Simulation summary

triclinic C₉H₁₁ClN₄ [P1̄]; r2SCAN+rVV10; formation energy -0.1 eV per atom
monoclinic MnPS₃ [C2/m]; r2SCAN+rVV10; hole density of states mass 4.5 m_e; effective density of valence states at 300 K 2.4e+20 per cm³; distance to the next valence band of its spin 0.12 eV
rhombohedral PtSe₂ [R3̄m]; rVV10; density of states within about 0.4 eV of the Fermi level 0.244 states/eV per atom
triclinic C₁₇H₁₅FO₃S [P1̄]; r2SCAN+rVV10 shifted to the HSE06 gap; onset of direct absorption at 1 per μm 4.10 eV; calculated onset above band gap 0.02 eV; onset of direct absorption at 10 per μm 4.16 eV; direct absorption at 589 nm 0.00 per μm; efficiency of an ideal solar cell 0.5 μm thick by direct absorption 0.0 %
(0001) rhombohedral Ir₃NiY₂ surface [R3̄m], no spin; r²SCAN; surface energy 2.0 J/m²
tetragonal Ga₂WTi₃ [P4/mmm]; r²SCAN; resistivity times mean free path along worst axis 45.1 ×10⁻¹⁶ Ω m²; spin polarisation of current -7 %
orthorhombic SnCa₂O₄ [Imma], 119Sn Mössbauer spectrum; r²SCAN; isomer shift against CaSnO3 or SnO2 (Sn) 0.24 mm/s; quadrupole splitting (Sn) 1.12 mm/s; field gradient Vzz (Sn) -12.7 ×10²¹ V/m²; field gradient's asymmetry (Sn) 0.62
tetragonal ZnAg₄Ba₅ [P4/mmm]; r²SCAN; wavelength (dip in reflectance) 620 nm; reflectance (dip in reflectance) 25 %
tetragonal GaZr₂Sb₃ [P4̄m2]; GGA-PBEsol; lowest optical phonon at the zone centre (negative if imaginary) 86.66 cm⁻¹; resistivity from phonons at 300 K (in the basal plane) 19.80 μΩ cm; resistivity from phonons at 300 K (along c) 121.4 μΩ cm; electron-phonon coupling constant λ 0.347; electrons' mean free path at 300 K 8.821 nm
tetragonal Sr₂CuO₅C [I4/m]; r²SCAN; bulk over shear modulus 2.22; longitudinal sound speed 5.65 km/s; transverse sound speed 3.00 km/s; mean sound speed 3.35 km/s; Debye temperature 428 K; minimum lattice thermal conductivity 1.2 W/(m K)
LiPdCd2 [Fm-3m]; r²SCAN; volume 17 Å³ per atom
FePTe [P21/c], holes; r2SCAN + SOC (remark: The undoped crystal's own electrons and holes change the coefficient by 10 μV/K or more up to 10¹⁹ per cm³ at 900 K, and the second set's often at heavier doping and lower temperature too. Those values, of which some even have their sign reversed, hang on the gap, and on giving electrons and holes the same relaxation time. r2SCAN usually makes a gap too narrow); highest power factor over relaxation time (300 K) 20 ×10¹⁰ W/(m K² s); highest power factor over relaxation time (600 K) 25 ×10¹⁰ W/(m K² s); highest power factor over relaxation time (900 K) 25 ×10¹⁰ W/(m K² s)
BeZnCd4Te6 [Cm]; HSE12s+SOC; volume 32 Å³ per atom
ErZn12 on Si(110); r²SCAN; interface energy 0.85 J/m²
tetragonal CuYS₂ [P4̄2₁m]; HSE; hole mass (harmonic mean over directions) 0.829 m_e; shear modulus (Hill average) 27.46 GPa; Young's modulus (Hill average) 73.89 GPa; elastic constant C11 103.3 GPa; elastic constant C12 80.79 GPa; elastic constant C13 60.28 GPa
orthorhombic MoBi₂O₅ [Cmmm]; r2SCAN+rVV10; formation energy -1.5 eV per atom
tetragonal PbMn₂As₂ [I4/mmm]; r2SCAN with spin-orbit coupling, self-consistent; self-consistent anisotropy constant K in r2SCAN -1.26 MJ/m³; self-consistent anisotropy energy per magnetic atom in r2SCAN -0.426 meV
trigonal TiS₂(0001)/cubic TbNiSb(110) heterointerface; r2SCAN+rVV10 with HSE06 band edges (remark: 4f levels left out); valence offset (film less substrate) -0.15 eV; conduction offset (film less substrate) 0.01 eV
I-42d CuGaSe2(110) on Pnma LaGaO3(100); r2SCAN+rVV10; work of separation 1.22 J/m²; shortest distance across 1.89 Å; interface dipole 1.29 eV
trigonal In₂S [P31m], holes; HSE06 + SOC; Seebeck coefficient at 600 K (doping 1e+18 per cm³) 68 μV/K; Seebeck coefficient at 600 K (doping 1e+19 per cm³) 69 μV/K; Seebeck coefficient at 600 K (doping 1e+20 per cm³) 78 μV/K; Seebeck coefficient at 600 K (doping 1e+21 per cm³) 53 μV/K
a-SiO₂/mostly crystalline HfO₂ interface with a 50/50 Ag/Dy mixed-oxide layer; r2SCAN with HSE06's opening (remark: a learned potential made the glass; 4f levels left out); calculated slab gap 3.752 eV
MnNiRhIn [F-43m]; r²SCAN; shear modulus 64.9 GPa; Young's modulus 171 GPa; Poisson ratio 0.32; density 9.41 g/cm³; hydrostatic bulk modulus 159 GPa; universal anisotropy index 1.2
orthorhombic CdHg₃S₄ [Pmn2₁], antisite cadmium on the mercury sublattice, site 2a at 0 0.17 0, in the growth that favours it most; r2SCAN+rVV10 with HSE06 band edges; formation energy with Fermi level in mid gap -0.09 eV
Ni2AgCuIn2 [P3m1], -1% biaxial strain in the (11-20) plane; SevenNet-l3i5 (machine-learned potential); lowest optical phonon at the zone centre (negative if imaginary) 65.96 cm⁻¹
Th6Cd23 [Fm-3m]; r²SCAN; electrons per atom (filled shells, Th 6d) 3.6; band centre from the Fermi level (filled shells, Th 6d) -1.72 eV; electrons per atom (filled shells, Th 5f) 0.4; band centre from the Fermi level (filled shells, Th 5f) -1.14 eV; electrons per atom (filled shells, Cd 4d) 10; band centre from the Fermi level (filled shells, Cd 4d) -9.39 eV
Heusler AlZrPd₂; r²SCAN; volume 17 Å³ per atom
NaTeF5 [Pnma], (011) surface; r2SCAN+rVV10; surface energy 0.3 J/m²
rhombohedral Au₁₂Pd₅La₂ [R3̄m]; r²SCAN; formation energy -0.4 eV per atom
monoclinic Ga₃InCu [P2₁/m]; r²SCAN; nearest neighbours (Cu–Ga) 2.48 Å; nearest neighbours (Cu–In) 2.82 Å
Ga2Te5 [I4/m]; SCAN; calculated smallest direct gap 1.222 eV; vs lab value: Ga2Te5 (I4/m): smallest direct gap = 1.36 eV (film, optical absorption corrected for scattering)
cubic Y₂SrSe₄ [Fd3̄m]; r²SCAN (remark: doubtful); hole mass (harmonic mean over directions) 1.013 m_e
CoGa2O4 [Imma]; r2SCAN+U and PBEsol+U; electronic permittivity 4.67; ionic permittivity 6.42; refractive index 2.16; birefringence 0.030; reflectance below the gap 0.135; electronic polarisability 9.43 Å³ per formula unit; vs lab value: CoGa2O4 (spinel, Fd-3m): refractive index = 1.999 (single crystal, at 600 nm, ellipsometry)